DFT results

TlFe₂S₃ (P2₁/m, #11) / r²SCAN / volume 23.1 Å³ per atom; vs experimental value: TlFe2S3 (Cmcm): volume = 22.03 Å³/atom (diffraction)
La₂TiWS₆ (P1̄, #2) / r2SCAN+rVV10 / volume 20.9 Å³ per atom
W₃P (I4̄2m, #121) / GGA-PBEsol / volume 14.4 Å³ per atom
Ca4Rh3 (C2/c) / r²SCAN / volume 24.5 Å³ per atom
Pd₂Ge (P6₃/mmc, #194) / r2SCAN-L / volume 15.3 Å³ per atom
Cm₂MoO₆ (P2/c, #13) / r2SCAN+U / volume 13.4 Å³ per atom
SnO (Pca21) / r2SCAN+rVV10 / volume 19.0 Å³ per atom; vs experimental value: SnO (P4/nmm): volume = 18.13 Å³/atom (296 K, diffraction)
aluminum arsenide (P4₂/mnm, #136) / HSE / volume 24.0 Å³ per atom; vs experimental value: AlAs (F-43m): volume = 22.67 Å³/atom (diffraction)
AlTi₃N₂ MAX phase / r²SCAN / volume 11.8 Å³ per atom
Tl₄UO₂(CO₃)₃ (C2/c, #15) / r²SCAN / volume 16.7 Å³ per atom
GaMo₃N₅ (P2₁/m, #11) / r²SCAN / volume 10.9 Å³ per atom
C₁₅H₁₇Cl₂NO (Cc, #9) / r2SCAN+rVV10 / volume 9.2 Å³ per atom
AuCd₂InSe₄ (I4̄2m, #121) / MS0 / volume 28.1 Å³ per atom
VFeB2 (Amm2), at 10 GPa / r2SCAN+rVV10 / volume 8.2 Å³ per atom
In₆Ga₂Bi (C2/m, #12) / r²SCAN / volume 25.9 Å³ per atom
Ti2VIr2CoAl2 (P-4m2), P-4m2 order with 33% unlike pairs / PET-OMat-S (machine-learned potential) / volume 14.0 Å³ per atom
calcium pyroborate (P1̄, #2) / r²SCAN / volume 12.1 Å³ per atom; vs experimental value: Ca2B2O5 (P21/c): volume = 11.91 Å³/atom (293 K, diffraction)
Ca2CoGa2 (C2/m) / r²SCAN / volume 21.8 Å³ per atom
C6H8MnO4S2 (P21212) / r2SCAN+rVV10 / volume 9.9 Å³ per atom; vs experimental value: volume = 10.44 Å³/atom (294 K, diffraction)
fergusonite YNbO4 (C2/c) / HSE / volume 12.2 Å³ per atom; vs experimental value: volume = 12.36 Å³/atom (diffraction)
Mg2AlBiO6 (R3) / DFT-LDA / volume 10.6 Å³ per atom
Ti₂N₂O (I4/mmm, #139) / DFT-LDA / volume 13.7 Å³ per atom
rock-salt zirconium carbide (Fm3̄m, #225), +1% axial strain in the [111] direction / GGA-PBEsol / volume 12.8 Å³ per atom; vs experimental value: unstrained ZrC (Fm-3m): volume = 12.98 Å³/atom (298 K, diffraction)
Mg6Ag2Pd (P-3m1) / MACE-MPA-0 (machine-learned potential) / volume 19.2 Å³ per atom
HgCoC4N4Se4 (I-4) / HSE / volume 24.7 Å³ per atom; vs experimental value: volume = 21.00 Å³/atom (213 K, diffraction)
Sc₂NS (R3̄m, #166) / MACE-MPA-0 (machine-learned potential) / volume 14.3 Å³ per atom
VWSe₃Te (P3m1, #156) / rVV10 / volume 22.5 Å³ per atom
KCuMnSe₂S (Cmcm, #63) / r²SCAN / volume 21.7 Å³ per atom
ScCuGa (C2/m, #12) / r²SCAN / volume 16.4 Å³ per atom
Rh₄SiSe₇ (R3, #146), spin-unpolarized / r2SCAN+rVV10 / volume 17.8 Å³ per atom
vanadium arsenide (Cmcm, #63) / r²SCAN / volume 16.4 Å³ per atom
RuAgSn₄ (I4/mcm, #140) / r2SCAN+rVV10 / volume 21.1 Å³ per atom